| compound | space group | system | method | remark | result | measured |
|---|---|---|---|---|---|---|
| junction between La0.5Y0.5Al0.5Ga0.5O3 and silver niobate on LSAT(001) | - | - | a dielectric-dependent hybrid with spin–orbit coupling | this method failed a lab check: barrier for electrons | electron barrier from the first layer into the second -3.787 eV | - |
| tetragonal ScCrRh4Al2 | P4/mmm, #123 | - | DFT-r2SCAN | - | mean Bader charge (Sc) 1.58 e; mean Bader charge (Cr) 0.95 e; mean Bader charge (Rh) -1.52 e; mean Bader charge (Al) 1.77 e | - |
| HfTeSe4 | - | 2D form | TASK | - | ionization energy 5.80 eV | - |
| hexagonal neptunium phosphide (NpP) | P6_3/mmc, #194 | - | DFT-PBEsol | - | density of states within about 0.2 eV of the Fermi level 2.326 states/eV per atom; mean Fermi velocity 1.007 10⁵ m/s; spin polarisation near the Fermi level 80.17 %; shear modulus (Hill average) 41.14 GPa; Young's modulus (Hill average) 106.7 GPa; largest spin moment on one atom 3.220 μB | NpP (Fm-3m): ordered moment = 2.2 μB (for Np) |
| RbHgBeF6 | C2 | - | r²SCAN shifted to the HSE06 gap | - | refractive index at 589 nm (along b) 1.31; refractive index at 589 nm (along a) 1.50; refractive index at 589 nm (along c) 1.78 | - |
| ZrTa2Ti3 | P4/mmm | - | SevenNet-0 (machine-learned potential) | doubtful: it relaxed to a cell whose proportions differ from the given one's by over 8% | lowest optical phonon at the zone centre (negative if imaginary) 48.87 cm⁻¹ | - |
| cubic NbCo4Au | F-43m, #216 | - | DFT-r2SCAN | - | site moments (Nb) -0.64 μB; site moments (Co) 1.81 μB; site moments (Au) -0.04 μB | - |
| tetragonal La2Ir3PdGe4 | P-4m2, #115 | - | DFT-r2SCAN | - | resistivity times mean free path along worst axis 53.5 ×10⁻¹⁶ Ω m² | - |